First-principles data

| crystal | symmetry | system | theory | remark | result | experimental value |
|---|---|---|---|---|---|---|
| Cs3Ag2Br7 | I4/mmm | - | r2SCAN+rVV10 | - | real part of the dielectric constant at a wavelength of 633 nm 0.40; imaginary part of the dielectric constant at a wavelength of 633 nm 1.2 | - |
| CsRb2K(TeO3)2 | P-3 | (01-12) surface, against: Si | r2SCAN+rVV10 | - | surface IE (semilocal DFT) 4.39 eV; surface electron affinity at the semilocal level 0.42 eV | - |
| Hf3Cu4Si2 | P-62m | - | r²SCAN | - | interband imaginary permittivity ε″ at 0.5 eV 36; interband imaginary permittivity ε″ at 0.75 eV 30; interband imaginary permittivity ε″ at 1 eV 27; interband imaginary permittivity ε″ at 1.25 eV 23; interband imaginary permittivity ε″ at 1.5 eV 21; interband imaginary permittivity ε″ at 2 eV 22 | - |
| Cu2GaBS4 | I-4 | point defect F(S) | HSE06 | further charges may be stable | transition level (−/+) above E_v 1.36 eV; transition level (−/+) below E_c 1.72 eV | - |
| Ba5Al5Pb | P-6m2 | - | PBEsol+SOC | - | resistivity ρ at 300 K 100.0 uOhm cm | - |
| BaRaTe6 | P-4 | - | PBEsol | doubtful | total (electronic + ionic) dielectric constant 53.1 | - |
| Ni6SnS2 | I4mm | - | r²SCAN | - | saturation magnetic polarisation J_s 0.030 T; spin polarization of the density of states at the Fermi level 22 % | - |
| Cu2SnGeP4 | I-4 | - | PBEsol | - | lowest ω_opt(Γ) (< 0 if imaginary) 90.20 cm⁻¹; phonon-limited in-plane resistivity ρ_ab at 300 K 30.62 uOhm cm; phonon resistivity ρ_ph parallel to c at T = 300 K 27.94 uOhm cm; electron-phonon coupling constant λ 0.516; electron mean free path at 300 K 6.091 nm | - |
| SrAg2Te2 | C2/c | - | SevenNet-l3i5 (machine-learned potential) | - | formation enthalpy -0.70 eV per atom | - |
| V2O3(SeO3)2 | P21/c | point defect Si(V), site 4e at 0.04 0.17 0.43 | HSE06 | further charges may be stable | transition level (−/+) above E_v 1.40 eV; transition level (−/+) below E_c 1.90 eV | - |
| Ag2FeCuP2O8 | P-4 | - | PBEsol+SOC | - | maximum local spin moment 3.697 Bohr magnetons; maximum magnitude of the site-projected orbital moment 0.019 Bohr magnetons | - |
| Ba3SrPd2 | C2/m | - | r2SCAN+rVV10 | - | E_exfol 35.0 meV/Å²; E_exfoliation 208 meV atom⁻¹; Fermi-level DOS of the isolated layer 0.87 per eV per atom; work function of the layer 2.38 eV; M_tot (monolayer) 0.36 μB per formula unit | - |
| olivine-type Mg2SiSe4 | - | point defect Mg(Si) | r2SCAN with HSE06 band edges | - | transition level (0/2+) above E_v 0.65 eV; transition level (0/2+) below E_c 2.42 eV; double acceptor level (2−/−) above E_v 1.03 eV; double acceptor level (2−/−) below E_c 2.04 eV | - |
| Ti3Ru5P4 | Pm | - | r²SCAN | - | volume-normalized absorption cross section of a small nanosphere in water (400–700 nm) 10 μm²/μm³; volume-normalized absorption cross section of a small nanosphere in water (700–1350 nm) 2.9 μm²/μm³ | - |
| Mn2TaO6 | P42nm | - | r²SCAN | - | V/N 10.4 Å3/atom | - |
| HfTe2 | P63mc | - | r2SCAN+rVV10 | - | wavelength of the reflectance dip 450 nm; reflectivity at the dip wavelength 22 % | - |
| Si2GeSn | P3m1 | at 1.5 GPa | r²SCAN | - | average DOS within approximately ±0.2 eV of the Fermi level 0.083 states/eV per atom | - |
| A15 Cr3Si | - | -2.4% biaxial strain in the (110) plane | HSE06 | - | V/N 10.7 Å3/atom | unstrained Cr3Si (Pm-3n): volume 11.81 Å³/atom (diffraction) |
| SnV2O6 | C2/m | - | r²SCAN | - | density of states at the Fermi energy 0.19 per eV per atom | - |
| Cr3Al2Ge4 | Pmmn | - | r²SCAN | the magnetic order is undecided | maximum local magnetic moment 2.41 Bohr magnetons; saturation magnetic polarisation J_s 0.58 T; modulus of the electron spin polarization P(E_F) 51 %; magnetic energy difference ΔE = E_other − E_FM (lowest-energy other order) 1 meV per magnetic atom | - |
| Fe3(O2)4(PO4)2 | C2/m | - | HSE06 | - | largest unsigned sphere-projected magnetic moment among iron sites 3.94 Bohr magnetons; largest unsigned sphere-projected magnetic moment among oxygen sites 0.41 Bohr magnetons | - |
| Ti2Ni2Pt | P4/mbm | - | r²SCAN | - | shear modulus μ 88.1 GPa; E-modulus 231 GPa; Poisson's ratio ν 0.31; mass per unit volume 10.1 g cm⁻³; bulk modulus 202 GPa; A^U 0.07 | - |
| BiCrSe2 | R-3m | - | r2SCAN+rVV10 | - | logarithmic derivative of the magnetic moment with respect to volume 0.49; bulk modulus 65.2 GPa | - |
| Pd2SbTe2 | C2/m | - | r²SCAN | - | unscreened free-electron (Drude) plasma energy 5.71 eV; minimum unscreened plasma energy over polarizations 4.05 eV; lowest plasmon excitation energy 16.71 eV; Q_LSP (−ε′/ε″) at 633 nm 0.63; solar absorptance of an opaque sample 31 %; daylight transmittance of a 10 nm film 23 % | - |